Calculated properties

Ti2Co in I4/mmm, +1.2% uniaxial strain along [110] by PBEsol+DMFT => electronic heat capacity coefficient 9.027 mJ/(mol K²) [lab value: Ti2Co (Fd-3m): Sommerfeld coefficient = 5.85 mJ/(mol K²) (by heat capacity, on a single crystal)]
dimolybdenum carbide (Mo2C) in Pnnm, lattice parameters set to Nb$_{2}$C values by PBEsol+DMFT => electronic heat capacity coefficient 4.947 mJ/(mol K²) [lab value: unstrained Mo2C (alpha-Mo2C, orthorhombic, Pbcn): Sommerfeld coefficient = 6.81 mJ/(mol K²) (polycrystal, nominal composition Mo0.65C0.35, calorimetry)]
PdTeSe$_{4}$ in C2/m by PBEsol+DMFT => electronic heat capacity coefficient 3.780 mJ/(mol K²)
TiVMo2N2 in Amm2 by PBEsol+DMFT => electronic heat capacity coefficient 10.344 mJ/(mol K²)